| Crystal | Symmetry | System | Theory | Remark | Result | lab value |
|---|---|---|---|---|---|---|
| MnIn₂SbSe₆ | C2/c, No. 15 | - | r2SCAN+rVV10 | - | convex hull distance ΔE_hull 89 meV/atom; cohesive energy (E_coh) 3.30 eV/atom; DOS at the Fermi level 0.30 per eV per atom; bare linear specific-heat coefficient γb 7.0 mJ/(mol K²); mass density 5.49 g/cm^3; spin-orbit-corrected formation energy per atom -0.522 eV/atom | - |
| Co₂PdNi₆ | C2/m, No. 12 | - | PBEsol+DMFT | - | γ 252.18 mJ/(mol K²) | - |
| Sn4SbTe7 | P-3m1 | - | r2SCAN+rVV10 | - | convex hull distance ΔE_hull 5 meV/atom; cohesive energy (E_coh) 3.07 eV/atom; DOS at the Fermi level 0.45 per eV per atom; bare linear specific-heat coefficient γb 12.6 mJ/(mol K²); mass density 6.43 g/cm^3; spin-orbit-corrected formation energy per atom -0.212 eV/atom | - |
| Co₄PdPt₃ | Cm, No. 8 | - | PBEsol+DMFT | - | γ 148.96 mJ/(mol K²) | - |
| NiAu2 | - | (001) film, about 13 Å thick, with Ag for the outermost Au | PBEsol+DMFT | - | γ 10.215 mJ/(mol K²) | - |
| RbMnFe₂Cl₈ | C2/m, No. 12 | - | r2SCAN+U+rVV10 | - | convex hull distance ΔE_hull 73 meV/atom; DOS at the Fermi level 0.57 per eV per atom; bare linear specific-heat coefficient γb 16.1 mJ/(mol K²); mass density 2.74 g/cm^3 | - |
| Zr₂Ti₄C₃As₃ | C2/c, No. 15 | - | r²SCAN | - | convex hull distance ΔE_hull 97 meV/atom; cohesive energy (E_coh) 6.15 eV/atom; DOS at the Fermi level 0.70 per eV per atom; bare linear specific-heat coefficient γb 19.8 mJ/(mol K²); mass density 6.12 g/cm^3 | - |
| CoRhIr₂ | I4/mmm, No. 139 | - | r²SCAN | - | convex hull distance ΔE_hull 19 meV/atom; cohesive energy (E_coh) 6.10 eV/atom; DOS at the Fermi level 0.68 per eV per atom; bare linear specific-heat coefficient γb 6.44 mJ/(mol K²); mass density 16.88 g/cm^3; spin-orbit-corrected formation energy per atom -0.009 eV/atom | - |
| amorphous C55Si27N11H7 at 2.098 g/cm³ | - | - | r2SCAN+rVV10 | a learned potential made the glass | phonon contribution to the entropy at 300 K 1.191 k_B per atom; phonon zero-point energy 134 meV/atom | - |
| Ti₅NbNi₄ | P4/mmm, No. 123 | - | r²SCAN | - | convex hull distance ΔE_hull 63 meV/atom; cohesive energy (E_coh) 5.11 eV/atom; DOS at the Fermi level 0.88 per eV per atom; bare linear specific-heat coefficient γb 20.7 mJ/(mol K²); mass density 6.60 g/cm^3 | - |
| VCoRhZn | P4mm, No. 99 | - | r²SCAN | - | convex hull distance ΔE_hull 37 meV/atom; cohesive energy (E_coh) 4.38 eV/atom; DOS at the Fermi level 0.58 per eV per atom; bare linear specific-heat coefficient γb 5.44 mJ/(mol K²); mass density 9.09 g/cm^3 | - |
| TiPo | P63/mmc | - | r²SCAN | - | cohesive energy (E_coh) 3.81 eV/atom; DOS at the Fermi level 0.69 per eV per atom; bare linear specific-heat coefficient γb 3.28 mJ/(mol K²); mass density 8.14 g/cm^3; spin-orbit-corrected formation energy per atom -0.273 eV/atom | - |
| Ti₃Cu₄Al₂ | P-3m1, No. 164 | (11-20) surface, 6.4 Å thick | PBEsol+DMFT | - | γ 37.233 mJ/(mol K²) | - |
| gamma-TiH | P42/mmc | - | r²SCAN | - | vib. entropy (50 K) 1.4 J/(mol K); vib. entropy (100 K) 7.4 J/(mol K); vib. entropy (200 K) 19.4 J/(mol K); vib. entropy (298 K) 28.6 J/(mol K); vib. entropy (600 K) 49.2 J/(mol K); vib. entropy (1000 K) 69.6 J/(mol K) | - |
| ZrAu₃Zn | C2/m, No. 12 | - | r²SCAN | - | convex hull distance ΔE_hull 13 meV/atom; cohesive energy (E_coh) 3.95 eV/atom; DOS at the Fermi level 0.25 per eV per atom; bare linear specific-heat coefficient γb 2.90 mJ/(mol K²); mass density 14.04 g/cm^3; spin-orbit-corrected formation energy per atom -0.485 eV/atom | - |
| CaRh₂Zn₄ | P4₂/mnm, No. 136 | - | r²SCAN | - | convex hull distance ΔE_hull 89 meV/atom; cohesive energy (E_coh) 3.09 eV/atom; DOS at the Fermi level 0.38 per eV per atom; bare linear specific-heat coefficient γb 6.23 mJ/(mol K²); mass density 7.32 g/cm^3 | - |
| SrV₂O₅ | Pmmn, No. 59 | - | harmonic phonons (r2SCAN+U, with PBEsol+U's Born charges) | - | phonon entropy at 298 K calculated with r²SCAN+U 150.4 J/(mol K); phonon heat capacity at 298 K in the harmonic approximation (r2SCAN+U) 148.8 J/(mol K); lowest phonon frequency at cell-doubling wave vectors (r2SCAN+U, negative if imaginary) 32 1/cm; r2SCAN+U top-to-bottom frequency ratio of the first phonon gap (1 if gapless) 1.09; ω_max(Γ) (r2SCAN+U, no LO-TO splitting) 946 1/cm; wavenumber of the largest imaginary mode at the r²SCAN+U level (written as negative, 0 if absent) 0 1/cm | - |
| TaNbV2O6 | R3 | - | r2SCAN+U | - | Cv (T = 50 K) 23 J/(mol K); Cv (T = 100 K) 72 J/(mol K); Cv (T = 200 K) 152 J/(mol K); Cv (T = 298 K) 193 J/(mol K); Cv (T = 600 K) 233 J/(mol K); Cv (T = 1000 K) 243 J/(mol K) | - |
| NiMn₂N₂ | C2/m, No. 12 | - | r²SCAN | - | convex hull distance ΔE_hull 178 meV/atom; cohesive energy (E_coh) 4.43 eV/atom; DOS at the Fermi level 0.50 per eV per atom; bare linear specific-heat coefficient γb 5.90 mJ/(mol K²); mass density 5.96 g/cm^3 | - |
| InGa6Sn | Amm2 | - | r²SCAN | - | convex hull distance ΔE_hull 132 meV/atom; cohesive energy (E_coh) 2.70 eV/atom; DOS at the Fermi level 0.39 per eV per atom; bare linear specific-heat coefficient γb 7.36 mJ/(mol K²); mass density 6.55 g/cm^3; spin-orbit-corrected formation energy per atom 0.133 eV/atom | - |
| zircon-type ScVO₄ | - | - | harmonic phonons in HSE06 (as a correction to r2SCAN's) | - | lattice vibrational entropy at 298 K from HSE06 harmonic phonons 109.8 J/(mol K); isochoric phonon heat capacity at 298 K (harmonic, HSE06 hybrid functional) 108.6 J/(mol K); HSE06 ratio of the top to the bottom of the first phonon gap (1 if gapless) 1.49; highest zone-centre mode wavenumber from HSE06 neglecting LO/TO splitting 963 1/cm; HSE06 imaginary soft-mode frequency (most negative value, 0 if none) 0 1/cm; lowest zone-center optical phonon frequency (HSE06, imaginary shown as negative) 117 1/cm | highest zone-centre phonon 914.2 cm⁻¹ (powder, Raman) |
| Cu6Zn3Al | P21/m | - | r²SCAN | - | convex hull distance ΔE_hull 18 meV/atom; cohesive energy (E_coh) 3.27 eV/atom; DOS at the Fermi level 0.26 per eV per atom; bare linear specific-heat coefficient γb 6.1 mJ/(mol K²); mass density 8.15 g/cm^3 | - |
| Sc₆RhIr₅ | Cmmm, No. 65 | - | r²SCAN | - | convex hull distance ΔE_hull 2 meV/atom; cohesive energy (E_coh) 6.55 eV/atom; DOS at the Fermi level 0.21 per eV per atom; bare linear specific-heat coefficient γb 6.1 mJ/(mol K²); mass density 11.15 g/cm^3; spin-orbit-corrected formation energy per atom -1.100 eV/atom | - |
| Ga₁₂Te₈₈ glass | - | - | r2SCAN+rVV10 | a learned potential made the glass | phonon contribution to the entropy at 300 K 5.98 k_B per atom; phonon zero-point energy 17.8 meV/atom | - |
| Ni6Rh2Zn | C2/m | - | r²SCAN | - | convex hull distance ΔE_hull 41 meV/atom; cohesive energy (E_coh) 4.53 eV/atom; DOS at the Fermi level 0.85 per eV per atom; bare linear specific-heat coefficient γb 18.09 mJ/(mol K²); mass density 9.89 g/cm^3 | - |
| Li₂SnF₆ | P-31m, No. 162 | element: Sn | r2SCAN, harmonic, at constant volume | - | Cv (r2SCAN, harmonic, T = 298 K) 182.7 J/(mol K) | - |
| NiPd₆Sb | C2/m, No. 12 | - | r²SCAN | - | convex hull distance ΔE_hull 38 meV/atom; cohesive energy (E_coh) 4.18 eV/atom; DOS at the Fermi level 0.41 per eV per atom; bare linear specific-heat coefficient γb 7.68 mJ/(mol K²); mass density 11.2 g/cm^3; spin-orbit-corrected formation energy per atom -0.197 eV/atom | - |
| Zr7Cr6 | R-3m | on the lattice of Ta7Cr6 | PBEsol+DMFT | - | γ 37.84 mJ/(mol K²) | - |
| Rb2Pa2UTe6 | C2/m | - | r2SCAN+rVV10 | - | convex hull distance ΔE_hull 30 meV/atom; cohesive energy (E_coh) 4.45 eV/atom; DOS at the Fermi level 0.41 per eV per atom; bare linear specific-heat coefficient γb 10.6 mJ/(mol K²); mass density 6.15 g/cm^3; spin-orbit-corrected formation energy per atom -1.130 eV/atom | - |
| NaLuCl4 | Pbcn | - | r2SCAN+rVV10 | - | Cv (T = 50 K) 54.6 J/(mol K); Cv (T = 100 K) 100.2 J/(mol K); Cv (T = 200 K) 133.2 J/(mol K); Cv (T = 298 K) 141.6 J/(mol K); Cv (T = 600 K) 147.6 J/(mol K); Cv (T = 1000 K) 148.8 J/(mol K) | - |
| YZnAl | P63/mmc | - | r²SCAN | - | convex hull distance ΔE_hull 9 meV/atom; cohesive energy (E_coh) 3.57 eV/atom; DOS at the Fermi level 0.57 per eV per atom; bare linear specific-heat coefficient γb 3.99 mJ/(mol K²); mass density 4.86 g/cm^3 | - |
| Ca3Zr2TaN6 | C2/m | - | r²SCAN | - | convex hull distance ΔE_hull 0.0 meV/atom; cohesive energy (E_coh) 6.20 eV/atom; DOS at the Fermi level 0.15 per eV per atom; bare linear specific-heat coefficient γb 4.3 mJ/(mol K²); mass density 6.14 g/cm^3; spin-orbit-corrected formation energy per atom -1.670 eV/atom | - |